Formula & Symmetry & System & Method & Cell volume per atom [Å3/atom] & experiment \\
\hline
Bi1 Cd1 I1 O2 & I4mm & - & r2SCAN+rVV10 & 20 & - \\
As2 Ni9 Zn1 & I4/mmm & - & r²SCAN & 11 & - \\
Ga1 In2 Lu1 & P4/mmm & uniaxial [100] strain of -0.8% & SevenNet-0 (machine-learned potential) & 23 & - \\
TaN & P-62m & at 9 GPa & LDA & 11 & TaN (P-62m) at ambient pressure: volume 11.34 Å³/atom (diffraction) \\
Au3 S2 Tl1 & R$\bar{3}$m & - & r2SCAN+rVV10 & 27 & - \\
Cu2 Pt1 Zn1 & P4/mmm & - & r²SCAN & 13 & - \\
F1 N1 Re1 & P2$_1$/c & - & r²SCAN & 12 & - \\
Ca1 Fe2 P2 & I4/mmm & - & r²SCAN & 16 & volume 14.84 Å³/atom (diffraction) \\
half-Heusler HfPtGe & F-43m & +2.4% uniaxial strain along [001] & r²SCAN & 19 & - \\
H1 P1 Si2 & Pnma & - & r²SCAN & 19 & - \\
rock-salt ScN & - & - & PW91 & 12 & volume 11.46 Å³/atom (diffraction) \\
ordered ScSe$_{0.25}$S$_{0.75}$ & Pm$\bar{3}$m & - & PET-OMAD-S (machine-learned potential) & 18 & - \\
Ba1 Li2 O4 Pb1 & I$\bar{4}$2m & - & r²SCAN & 15 & - \\
Ce1 P1 Pt5 & P4/mmm & - & r²SCAN & 17 & - \\
zinc-blende Si$_{0.5}$Ge$_{0.5}$ & F$\bar{4}$3m & biaxial ε$_∥$ = -2.4%, (001) plane & PBE & 21 & - \\
O8 U1 V2 & C2/m & nonmagnetic calculation & r2SCAN+rVV10 & 13 & O8 U1 V2 (Pnma): volume 15.90 Å³/atom (diffraction) \\